Simulation summary

PdCu3Au (Cm) | r2SCAN-L | DOS near EF (about ±0.2 eV) 0.319 states/eV per atom
VMn2Al5 (I4/mmm), (100) surface, 5.7 Å film | r2SCAN (remark: doubtful) | DOS near EF (about ±0.2 eV) 0.515 states/eV per atom | spin polarisation in the vicinity of the Fermi level -16.31 % | largest local spin magnetic moment μ_spin 3.499 μB
TaCoAl2 (P4/mmm) | r2SCAN | DOS near EF (about ±0.2 eV) 0.416 states/eV per atom | average electron speed at the Fermi level 3.591 10⁵ m/s
Ga4BP4Sb (R3m), under 12 GPa | rev-vdW-DF2 | DOS near EF (about ±0.2 eV) 0.114 states/eV per atom
Sc3Cu4 (I4/mmm) | r2SCAN | DOS near EF (about ±0.2 eV) 0.516 states/eV per atom | spin polarisation in the vicinity of the Fermi level 30.21 % | largest local spin magnetic moment μ_spin 0.337 μB
Zr2NbTe6 (C2/m) | r2SCAN+D3(BJ) | DOS near EF (about ±0.2 eV) 0.481 states/eV per atom
BaAg2Ge3 (P6/mmm), lattice fixed to that of BaAg2Sn3 | HSE06 (remark: doubtful: the k-mesh, or the interpolation on it, may be too coarse) | DOS near EF (about ±0.2 eV) 0.348 states/eV per atom
HfNb2P (Cmcm), (010) surface, 4.9 Å film | r2SCAN+SOC (remark: doubtful) | DOS near EF (about ±0.2 eV) 1.069 states/eV per atom
SrScPt2Zn (I-4m2) | BEEF-vdW | DOS near EF (about ±0.2 eV) 0.508 states/eV per atom
LaYInGa (P4mm), (110)-oriented surface, 10.4-Å-thick slab | r2SCAN | DOS near EF (about ±0.2 eV) 0.790 states/eV per atom
ZrWCrC (P-6m2) | WC | DOS near EF (about ±0.2 eV) 1.023 states/eV per atom
double perovskite Ba2FeMoO6 (Fm-3m), biaxially strained by -2.4% in the (110) plane | r2SCAN | DOS near EF (about ±0.2 eV) 0.171 states/eV per atom | spin polarisation in the vicinity of the Fermi level -100 % | largest local spin magnetic moment μ_spin 3.883 μB | average of the two in-plane principal stresses (tension taken as positive) -8.269 GPa; vs experiment: unstrained Ba2FeMoO6 (Fm-3m): ordered moment = 4.1 μB (for Fe, 10 K, neutron powder diffraction)
ordered In0.6Ga0.4Bi (P4/mmm) | SCAN+rVV10 (remark: doubtful) | DOS near EF (about ±0.2 eV) 0.479 states/eV per atom
BaLaTi2O6 (P4/mmm), under 10 GPa | r2SCAN | DOS near EF (about ±0.2 eV) 0.254 states/eV per atom
Fe2Pt (Cmmm) | HSE06 | DOS near EF (about ±0.2 eV) 0.397 states/eV per atom | spin polarisation in the vicinity of the Fermi level -54.37 % | largest local spin magnetic moment μ_spin 3.406 μB
RhNi2Cu2Al5 (P4mm), biaxially strained by +0.5% in the (001) plane | PBEsol | DOS near EF (about ±0.2 eV) 0.359 states/eV per atom | average of the two in-plane principal stresses (tension taken as positive) 0.866 GPa
La2CoNiO6 (R-3) | optB88-vdW | DOS near EF (about ±0.2 eV) 0.647 states/eV per atom | spin polarisation in the vicinity of the Fermi level -48.83 % | largest local spin magnetic moment μ_spin 0.972 μB
NbPt3 (Pm-3m), lattice fixed to that of NbIr3 | PBEsol | DOS near EF (about ±0.2 eV) 1.253 states/eV per atom | average electron speed at the Fermi level 2.722 10⁵ m/s
CaRhCoP2 (I-4m2), biaxially strained by +1.5% in the (100) plane | r2SCAN | DOS near EF (about ±0.2 eV) 0.467 states/eV per atom | spin polarisation in the vicinity of the Fermi level 28.89 % | largest local spin magnetic moment μ_spin 1.000 μB
MoNi2Si2 (P4/mbm), (100)-oriented surface, 13.4-Å-thick slab | PBEsol | DOS near EF (about ±0.2 eV) 0.494 states/eV per atom
Zr2BTe (R-3m) | SOGGA | DOS near EF (about ±0.2 eV) 0.455 states/eV per atom | average electron speed at the Fermi level 4.855 10⁵ m/s
Zr3RhIn3Ge2 (P-62m) | HSE06 | DOS near EF (about ±0.2 eV) 0.583 states/eV per atom
Ti4NO (I41md), (100)-oriented surface, 10.4-Å-thick slab | r2SCAN | DOS near EF (about ±0.2 eV) 0.729 states/eV per atom
Zn2Cu (P4/nmm), -3.6% biaxial strain in the (001) plane, other dimensions held | MGGAC | DOS near EF (about ±0.2 eV) 0.200 states/eV per atom